At the r2SCAN with HSE06 band edges level, a Li monovacancy in trigonal Li₃DySb₂ (P3̄m1) (site 1a at 0 0 0, in the growth that favours it most) (remark: Its formation energy is below zero at every Fermi level, so either the crystal takes up this defect in bulk, or a competing phase that would limit it isn't listed) shows a charge-state 0 formation energy (EF at the VB maximum) of -0.18 eV and a charge-state -1 formation energy (EF at the VB maximum) of -0.17 eV. According to r2SCAN+U, orthorhombic manganese(II) titanate (Cmcm) (at 300 K) has a phonon thermal conductivity along the a axis of 5.5 W/m·K, a κL along b of 4.5 W/m·K and a phonon thermal conductivity parallel to c of 8.6 W/m·K. According to r2SCAN meta-GGA, Y3InC (Pm-3m) has a Drude plasma energy ħΩ_p of 0.72 eV, an rms Fermi velocity ⟨v_F²⟩^(1/2) of 2.73 ×10⁵ m/s and a figure of merit ρ0λ of 272 ×10⁻¹⁶ Ω m². At the r2SCAN+rVV10 level, Fm3̄m Al(110)/Pnnm RuSb₂(010), lattice match 3 shows a minimum interfacial distance of 2.51 Å and an interface dipole of -0.435 eV. According to HSE06 hybrid DFT, orthorhombic Ga₂SiO₄F₂ (Pnma) has a theoretical minimum direct band gap of 6.13 eV and a theoretical band gap in the presence of spin-orbit coupling of 6.13 eV. According to G0W0 from r2SCAN, tetragonal BeSi₅C₄N₂ (P4̄m2) (start: r²SCAN, carriers: electrons) has a me* (G0W0, lightest direction) of 0.31 mₑ, an electron effective mass m* from one-shot GW along the axis of largest mass of 0.35 mₑ, an assured G0W0 electron DOS effective mass of 0.36 mₑ, a G0W0 Fermi surface complexity factor for electrons of 3.2 and an assured Nv*K* for electrons from one-shot GW of 1.3. At the PBEsol, with HSE06's band energies level, cubic Li₄In₃AlGe₄ (P4̄3m) (carriers: holes) shows a hole mobility along the highest-mobility axis (full matrix elements) of 320 cm² V⁻¹ s⁻¹, a p-type weighted mobility μp(md*/m0)^(3/2) of 530 cm² V⁻¹ s⁻¹, a momentum scattering time of holes of 56 fs, a magnitude of the Seebeck coefficient at a hole concentration of 10¹⁸ cm⁻³ in that model of 490 μV/K, a ρ_acoustic/ρ_total for holes, to the nearest 5% of 10 % and a hole DOS effective mass from the HSE06 band structure of 1.41 mₑ. At the r2SCAN meta-GGA level, PdAg2F (P-6m2) shows a g(EF) of 0.29 per eV per atom. At the r2SCAN+rVV10 level, monoclinic C₆H₁₄Bi₂I₈N₂O₄S₂ (P2₁) shows an average Bader volume of I of 51.0 Å³. According to r2SCAN+rVV10, hexagonal Ge₃Sb₂O₉ (P6₃/m) has a specific heat cv at 298 K of 0.427 kJ/(kg K). According to r2SCAN+rVV10, monoclinic CaSc₂Te₄ (P2/m) (at 600 K) has a frequency below which phonons contribute 50% of κL of 49 cm^-1 and a frequency below which phonons contribute 90% of κL of 112 cm^-1. According to rev-vdW-DF2, triclinic Au₂N₄TeSe (P1̄) (P-1 order with 100% unlike pairs) (remark: doubtful) has an orientationally averaged effective hole mass (harmonic average) of 0.692 mₑ. At the HSE06+SOC level, monoclinic Cu₂MgSiTe₃S (Cm) shows an intrinsic Seebeck coefficient along the direction of highest electrical conductivity at 900 K of -87 μV/K, an intrinsic S at T = 900 K along the principal axis with the second-largest σ of -195 μV/K and a Seebeck coefficient α without doping (third most conductive axis, T = 900 K) of -354 μV/K. At the r2SCAN meta-GGA level, orthorhombic MgPdPtAu (Pmmm) shows a theoretical band gap in the presence of spin-orbit coupling of 0.00 eV. At the vdW-DF2 level, zinc-blende gallium(III) phosphide shows a modulus of elasticity in shear (isotropic) of 46.1 GPa, a Young's modulus of a randomly oriented polycrystal of 111 GPa, an effective isotropic Poisson ratio of 0.200, an elastic constant C11 of 106 GPa, an elastic constant C12 of 39.1 GPa and an elastic constant C13 of 39.1 GPa. When GaP (F-43m) is measured, the shear modulus is 58 GPa (zincblende, isotropic polycrystal average), the Young's modulus is 139 GPa (polycrystal, 298 K), the Poisson's ratio is 0.31 (single crystal), the C11 is 141.2 GPa (zincblende, single crystal, 300 K, n-type, 1-8e16 cm-3) and the C12 is 62 GPa. At the r2SCAN meta-GGA level, triclinic K₄ThO₄ (P1̄) (temperature: 300) shows a κL,c(300 K) from DFT (r2SCAN) + phonon BTE of 1.07 W/m·K. At the r2SCAN+rVV10 level, FrRb2Au3Sb2 (R-3m) shows a conduction-band effective mass of 0.30 mₑ. At the r2SCAN meta-GGA level, the (0001) surface of rhombohedral HoSc₂Fe₉ (R3̄m) shows a surface energy per unit area of 2.15 J/m^2. At the HSE06+SOC level, electrons in the conduction band of monoclinic BaSnV₂O₈ (C2/m) shows a Seebeck coefficient α for a doping density of 1e+18/cm³ at 300 K of -716 μV/K, a Seebeck coefficient α for a doping density of 1e+19/cm³ at 300 K of -518 μV/K, a Seebeck coefficient α for a doping density of 1e+20/cm³ at 300 K of -320 μV/K and a Seebeck coefficient α for a doping density of 1e+21/cm³ at 300 K of -127 μV/K. According to r2SCAN meta-GGA, monoclinic ScHfPd₃ (C2/m) has a worst-axis resistivity scaling figure of merit ρ0 × λ of 24.3 ×10⁻¹⁶ Ω m². At the HSE06 hybrid DFT level, orthorhombic K₃Ga₂(PO₄)₃ (Pna2₁) shows a theoretical band-gap energy of 5.77 eV. According to HSE06 hybrid DFT, hexagonal Ni₂PbGa₂ (P6₃/mmc) has a theoretical band-gap energy of 0.00 eV. According to r2SCAN+rVV10, CaPbSn2S4 (P2/m) has a ΔE(VB1–VB2) of 2.18 eV. At the r2SCAN meta-GGA level, LaPdIn5 (P4/mmm) shows a Drude plasma energy ħΩ_p of 5.27 eV, an rms Fermi velocity ⟨v_F²⟩^(1/2) of 7.77 ×10⁵ m/s, a figure of merit ρ0λ of 14.5 ×10⁻¹⁶ Ω m², a min. plasma freq. of 4.46 eV, a Drude plasma energy (maximum over directions) of 5.64 eV and a resistivity × MFP along the best axis of 13.0 ×10⁻¹⁶ Ω m².